Simulation summary

- 1T-niobium disulfide: r2SCAN+D3(BJ) a-axis length 3.370 Å, cell length c 5.883 Å; vs experimental value: NbS2 (P-3m1): a = 3.42, c = 5.938 Å (film, 293 K, synchrotron powder XRD)
- calcium magnesium pyrophosphate (CaMgP2O7) (P-1, no. 2), electron transport: r2SCAN+SOC maximum power factor divided by relaxation time at 300 K 2.9 ×10¹⁰ W/(m K² s), maximum power factor divided by relaxation time at 600 K 8.1 ×10¹⁰ W/(m K² s), maximum power factor divided by relaxation time at 900 K 14 ×10¹⁰ W/(m K² s)
- Al6CuRh5 (Immm, no. 71): r2SCAN meta-GGA ε2^inter(3 eV) 7.7, ε2^inter(5 eV) 5.6
- LuRhIn (Pnma): r2SCAN meta-GGA ε2^inter(0.5 eV) 65, ε2^inter(0.75 eV) 46, ε2^inter(1 eV) 33, ε2^inter(1.25 eV) 27, ε2^inter(1.5 eV) 24, ε2^inter(2 eV) 16
- rubidium germanium iodide (RbGeI3) (P2_12_12_1, no. 19): HSE06 hybrid DFT computed band gap 2.81 eV
- Mg2LiCd3Cu2 (C222): vdW-DF-C09 average volume per atom 16.9 Å^3/atom
- NOSb2Sr6 (Fm-3m, no. 225): r2SCAN+rVV10 Drude plasma energy ħΩ_p 2.70 eV, vF,rms 5.91 ×10⁵ m/s, ρ0 × λ 40.6 ×10⁻¹⁶ Ω m²
- NSeTiZr (R3m, no. 160): DFT (PBEsol) D_calc 6.818 g/cm³, mean distance to the closest neighbouring atom 2.294 Å, a-axis length 3.299 Å, cell length c 17.99 Å, mean N-site bond distance (CN = 6) 2.206 Å
- Al3C3Ti2V4 (C2/c, no. 15): r2SCAN meta-GGA mean imaginary part of the interband dielectric function from 800 to 2500 nm 30
- Ca3Ir2Cu2Si4 (Immm): r2SCAN meta-GGA total DOS at the Fermi energy calculated with SOC 0.30 per eV per atom, E_coh with spin-orbit coupling 4.84 eV per atom
- Ni2Sr (C2/m, no. 12): r2SCAN meta-GGA shear modulus G 26.6 GPa, elastic modulus 70.5 GPa, Poisson's ratio 0.33, D_calc 5.88 g/cm³, inverse volume compressibility 66.6 GPa, universal anisotropy factor AU 2.1
- Sr2CoPtO6 (P21/c): r2SCAN+U magnetization M 0.50 μ_B/atom
- cadmium iodate (Cd(IO3)2) (P2_1, no. 4): r2SCAN+rVV10 B0 35 GPa
- double perovskite Ba2INaO6, T = 300 K: r2SCAN meta-GGA lattice thermal conductivity 4.1 W/(m K), lattice contribution to thermal conductivity in the isotopically pure limit 4.1 W/(m K), phonon thermal conductivity for a grain size of 100 nm 3.1 W/(m K), phonon thermal diffusivity 1.8 mm²/s, isochoric volumetric heat capacity 2.27 MJ/(m³ K), heat-capacity-weighted anharmonic linewidth (% of frequency) 2.4
- magnesium boron nitride (Mg3BN3) (P6_3/mmc, no. 194), (10-10)-oriented surface, top layer Mg2N, then Mg2B2N4: r2SCAN meta-GGA energy of occupied surface states above the valence band maximum 0.25 eV, mean tensile surface stress (τ11 + τ22)/2 0.0 N/m
- Au5Al3 (Cmmm): HSE06 hybrid DFT heat of formation -0.27 eV per atom